Simulation summary

We ran r2SCAN+rVV10 on BiCaCl6Fr in P312 and found that its effective mass of electrons in the (001) plane is 1.5 m_0 and its c-axis electron effective mass is 1.4 m_0.
We ran r2SCAN+rVV10 with HSE06 band edges on H_Se in 2H-Se2W (in the growth limit that most favours this defect) and found that its ΔH_f (E_F = E_VBM + E_g/2) is 2.56 eV.
When BiNSc2 in P4/nmm is calculated with r²SCAN, the Drude plasma frequency is 1.57 eV, the √⟨v_F²⟩ is 4.29 ×10⁵ m/s, the ρ·λ is 91.3 ×10⁻¹⁶ Ω m², the minimum plasma frequency is 1.43 eV, the largest intraband plasma frequency is 1.63 eV and the figure of merit ρλ along the optimal transport axis is 85.0 ×10⁻¹⁶ Ω m².
We ran r²SCAN on GaRhZr2 in P21/m and found that its small-sphere absorption in water over the 400–700 nm range is 15 μm²/μm³ and its small-sphere absorption in water over the 700–1350 nm range is 5.1 μm²/μm³.
When hole carriers in O5Si2Sr in Cmce is calculated with HSE06 with spin–orbit coupling, the thermopower S with 1e+18 carriers/cm³ at 600 K is 719 μV K⁻¹, the thermopower S with 1e+19 carriers/cm³ at 600 K is 521 μV K⁻¹, the thermopower S with 1e+20 carriers/cm³ at 600 K is 323 μV K⁻¹ and the thermopower S with 1e+21 carriers/cm³ at 600 K is 133 μV K⁻¹.
We ran PBEsol on Au2PdAg in Fm-3m and found that its V/N is 16.3 A^3/atom.
We ran PBEsol on AlGa3PSb3 in Cm ((010) in-plane biaxial strain of -1%) and found that its E_strained − E_unstrained is 2.031 meV atom⁻¹ and its average of the two in-plane principal stresses (tension taken as positive) is -1.242 GPa.
We ran HSE06 on AgF2O6S2 in P-1 and found that its theoretical E_g^dir is 2.25 eV.
We ran r²SCAN on Rh5Pt in P4/mmm (on the lattice of Pd5Pt) and found that its density of states N(E) averaged over approximately E_F ± 0.2 eV is 1.524 states/eV per atom.
When Bi2In3P in P4/mmm is calculated with MACE-MPA-0 (machine-learned potential) (remark: doubtful: it relaxed to a cell whose proportions differ from the given one's by over 8%), the V/N is 27.0 A^3/atom.
When Ag4Al5Cu in P4/mmm is calculated with PBEsol, the V/N is 15.6 A^3/atom.
When BaTi4O6 in Pmm2 is calculated with HSE06, the magnitude of the largest Ti magnetic moment within atomic spheres is 0.64 μB.
When N3Sr2V in C2/c is calculated with r²SCAN, the crystallographic density D_x is 4.62 g cm⁻³, the energy relative to competing phases is -205 meV atom⁻¹ and the cohesive energy (E_coh) is 5.12 eV per atom.
When C14H4S12 in P-1 (-2% biaxial strain in the (001) plane) is calculated with rVV10 (remark: doubtful), the hole effective mass (harmonic mean over directions) is 1.372 m_0.
We ran r²SCAN on Ag2GaInY4 in R-3m and found that its B_0 is 70 GPa.
We ran M11 on As2Cd in I4122 and found that its theoretical minimum vertical band gap is 5.720 eV.
When Ba2MgAsP in Cmc21 is calculated with HSE06 with spin–orbit coupling, the σ/τ at zero doping and T = 900 K is 0.00033 ×10¹⁸ per Ω m s.
We ran r²SCAN on Ir2RhSnY3Zn2 in Amm2 and found that its Drude plasma frequency is 3.03 eV, its √⟨v_F²⟩ is 3.24 ×10⁵ m/s, its ρ·λ is 19.2 ×10⁻¹⁶ Ω m², its minimum plasma frequency is 2.66 eV, its largest intraband plasma frequency is 3.46 eV and its figure of merit ρλ along the optimal transport axis is 13.6 ×10⁻¹⁶ Ω m².
We ran r2SCAN+rVV10 on C24H26Cl2N4O12 in P2/c and found that its elastic modulus c44 is 10.0 GPa, its elastic modulus c55 is 23.3 GPa, its elastic modulus c66 is 11.5 GPa, its elastic modulus c15 is 19.5 GPa, its elastic modulus c25 is -1.5 GPa and its elastic modulus c35 is 18.1 GPa.
We ran r2SCAN+rVV10 on the Os (0001)–rutile-structured ZnF2 (110) interface (remark: this method failed a lab check: a work of adhesion's change between two substrates) and found that its work of separation W_sep is 0.85 J/m^2, its metal–substrate work of adhesion W_a (not exceeding 2σ_metal) is 0.85 J/m^2 and its Young–Dupré contact angle is 140 degrees.
When trigonal MgCl2 (0001) on top of α-GaGeTe (0001) is calculated with r2SCAN+rVV10, the work of separation W_sep is 0.174 J/m^2, the shortest interatomic distance across the interface is 3.78 Å and the interface dipole barrier is -0.0584 eV.
We ran MS0 on SSn in Pnma (uniaxial ε_[001] = +2.4%, ε_⊥ = 0) and found that its theoretical minimum vertical band gap is 1.354 eV. As measured, unstrained SSn (alpha-SSn, orthorhombic Pnma) has a smallest direct gap of 1.39 eV (single crystal, 27 K, spectroscopic ellipsometry).
We ran r²SCAN on AlAuS2 in P63/mmc and found that its total magnetic moment per atom is 0.00 μ_B/atom.
When Ga3SiY3 in Imm2 is calculated with r²SCAN, the Si 3p orbital occupancy per atom is 2.9 and the Si 3p-band center vs. E_F (occupied states) is -3.29 eV.